First-principles data

Zr2NbMoCl2 (space group P4mm) by vdW-DF3-opt2 => V/N 19.5 Å3/atom
CuAu-ordered AlGaN₂, (001) biaxial strain, ε = +0.5% by PBE+D3 => V/N 11.1 Å3/atom
TiLaNO₂ (space group Pmma, #51) by CHGNet 0.3.0 (machine-learned potential) => V/N 12.4 Å3/atom
ZnLiO (space group R3̄m, #166) by rev-vdW-DF2 => V/N 13.4 Å3/atom
BiLi₃S₄ (space group P6₃/mmc, #194) by r2SCAN+rVV10 => V/N 18.6 Å3/atom
AcCs₂Se₂ (space group R3̄m, #166) by r2SCAN+rVV10 => V/N 48.7 Å3/atom
rocksalt lithium chloride by PET-OMAD-S (machine-learned potential) => V/N 16.2 Å3/atom; vs experimental value: volume = 17.00 Å³/atom (diffraction)
hexagonal titanium diboride, (0001) biaxial strain, ε = -1% by PET-OMat-S (machine-learned potential) => V/N 8.4 Å3/atom; vs experimental value: unstrained TiB2 (P6/mmm): volume = 8.59 Å³/atom (diffraction)
Co₄NaKAs₄ (space group P4/mmm, #123) by DFT-r2SCAN => V/N 18.0 Å3/atom
AlGaSi₂O₆ (space group Fmm2, #42) by DFT-r2SCAN => V/N 16.8 Å3/atom
Os₄Hf₉Si (space group P6₃/mmc, #194) by DFT-r2SCAN => V/N 19.0 Å3/atom
Cu₂S₃ (space group P1̄, #2) by DFT-PBE => V/N 19.0 Å3/atom
SnGeSi₄ (space group I4̄m2, #119), (001) biaxial strain, ε = +1.5% by DFT (LDA) => V/N 22.3 Å3/atom
wurtzite zinc selenide (space group P6₃mc, #186) by DFT (LDA) => V/N 22.2 Å3/atom; vs experimental value: volume = 22.39 Å³/atom (diffraction)
InAlPAs (space group Pm, #6) by PET-OMAD-S (machine-learned potential) => V/N 24.0 Å3/atom
YCs₂Se₆ (space group R3̄, #148) by r2SCAN+rVV10 => V/N 31.6 Å3/atom